According to r2SCAN, SrCr2As2 (I4/mmm) has a molar heat capacity at constant volume at 50 K of 41.5 J/(mol K), a molar heat capacity at constant volume at 100 K of 82.5 J/(mol K), a molar heat capacity at constant volume at 200 K of 110.5 J/(mol K), a molar heat capacity at constant volume at 298 K of 118.0 J/(mol K), a molar heat capacity at constant volume at 600 K of 123.0 J/(mol K) and a molar heat capacity at constant volume at 1000 K of 124.0 J/(mol K). Experimentally, SrCr2As2 (I4/mmm) has a heat capacity of 121 J/(mol K) (300 K, relaxation calorimetry).
According to r2SCAN, CaCu2O4 (Pmna) has a molar heat capacity at constant volume at 50 K of 16.8 J/(mol K), a molar heat capacity at constant volume at 100 K of 51.1 J/(mol K), a molar heat capacity at constant volume at 200 K of 102.2 J/(mol K), a molar heat capacity at constant volume at 298 K of 130.9 J/(mol K), a molar heat capacity at constant volume at 600 K of 161.0 J/(mol K) and a molar heat capacity at constant volume at 1000 K of 169.4 J/(mol K).
According to r²SCAN+rVV10, anti-La2O3-type Mg3Sb2 has a molar heat capacity at constant volume at 50 K of 43.5 J/(mol K), a molar heat capacity at constant volume at 100 K of 83.0 J/(mol K), a molar heat capacity at constant volume at 200 K of 110.5 J/(mol K), a molar heat capacity at constant volume at 298 K of 118.0 J/(mol K), a molar heat capacity at constant volume at 600 K of 123.0 J/(mol K) and a molar heat capacity at constant volume at 1000 K of 124.0 J/(mol K). Experiment gives it a heat capacity of 120 J/(mol K) (290 to 373 K).
According to r²SCAN+U, Ni(VO)2(PO4)2 (#14) has a molar heat capacity at constant volume at 50 K of 24 J/(mol K), a molar heat capacity at constant volume at 100 K of 87 J/(mol K), a molar heat capacity at constant volume at 200 K of 188 J/(mol K), a molar heat capacity at constant volume at 298 K of 246 J/(mol K), a molar heat capacity at constant volume at 600 K of 326 J/(mol K) and a molar heat capacity at constant volume at 1000 K of 354 J/(mol K).